{"compound": "V(100) on top of Ta2B(001)", "method": "r2SCAN+rVV10", "W_sep [J m⁻²]": 5.70, "shortest distance across the interface [Å]": 2.29, "work function difference (V minus Ta2B) [eV]": -1.37}
{"compound": "cubic Ni3AgO", "space_group": "Pm-3m", "method": "r2SCAN", "nearest-neighbour bond length d(Ni–O) [Å]": 1.92, "nearest-neighbour bond length d(Ni–Ag) [Å]": 2.72}
{"compound": "1L antimonene/Ag(100)", "method": "r2SCAN+rVV10", "work of separation without relaxation [J m⁻²]": 0.863, "interfacial spacing [Å]": 2.57, "contact work function [eV]": 4.36, "shift of the vacuum level caused by the 2D overlayer [eV]": -0.216}
{"compound": "chalcopyrite zinc germanium diarsenide", "space_group": "I-42d", "method": "HSE06 + spin-orbit coupling", "ni at 600 K [cm^-3]": 5.3e+14, "ni at 900 K [cm^-3]": 3.6e+16}
{"compound": "monoclinic silver plumbite", "space_group": "C2/c", "system": "under biaxial strain of +1.2% in the (010) plane", "method": "r2SCAN", "atomic volume [Å3/atom]": 17.8, "measured": "unstrained Ag2PbO2 (C2/c): volume 17.30 Å³/atom (diffraction)"}
{"compound": "1L SnSe/Tl(0001)", "method": "r2SCAN+rVV10", "work of separation without relaxation [J m⁻²]": 0.521, "interfacial spacing [Å]": 3.12, "contact work function [eV]": 3.62, "shift of the vacuum level caused by the 2D overlayer [eV]": 0.189}
{"compound": "LiAc3Ru2O9", "space_group": "P-3m1", "method": "r2SCAN", "DOS at EF with SOC [per eV per atom]": 0.17}
{"compound": "triclinic K4(H3PO4)(HSO4)2(SO4)", "space_group": "P1", "method": "r2SCAN", "24 component of the elastic stiffness tensor in Voigt notation [GPa]": -7.0, "25 component of the elastic stiffness tensor in Voigt notation [GPa]": 0.0, "26 component of the elastic stiffness tensor in Voigt notation [GPa]": -2.7, "34 component of the elastic stiffness tensor in Voigt notation [GPa]": -5.0, "35 component of the elastic stiffness tensor in Voigt notation [GPa]": -3.3, "36 component of the elastic stiffness tensor in Voigt notation [GPa]": -1.3}
{"compound": "orthorhombic hafnium monosilicide", "space_group": "Cmcm", "method": "vdW-DF3-opt2", "remark": "doubtful: it includes the strain energy of another functional's geometry", "ΔEf [eV/atom]": -0.80, "measured": "HfSi (Pnma): formation enthalpy -142.26 kJ/mol"}
{"compound": "SrCaMgIn", "space_group": "F-43m", "method": "r2SCAN", "occupation n_5s per In atom": 1.6, "centroid of the occupied In 5s PDOS (EF = 0) [eV]": -5.15, "occupation n_5p per In atom": 3.6, "centroid of the occupied In 5p PDOS (EF = 0) [eV]": -1.15}
{"compound": "orthorhombic CaPtSi", "space_group": "Pnma", "method": "r2SCAN", "hyperbolic window width [eV]": 0.00, "interband ε2 averaged over 800–2500 nm": 34}
{"compound": "monoclinic Al5GaSe6", "space_group": "Cm", "method": "r2SCAN+D3(BJ)", "ΔEf [eV/atom]": -0.80}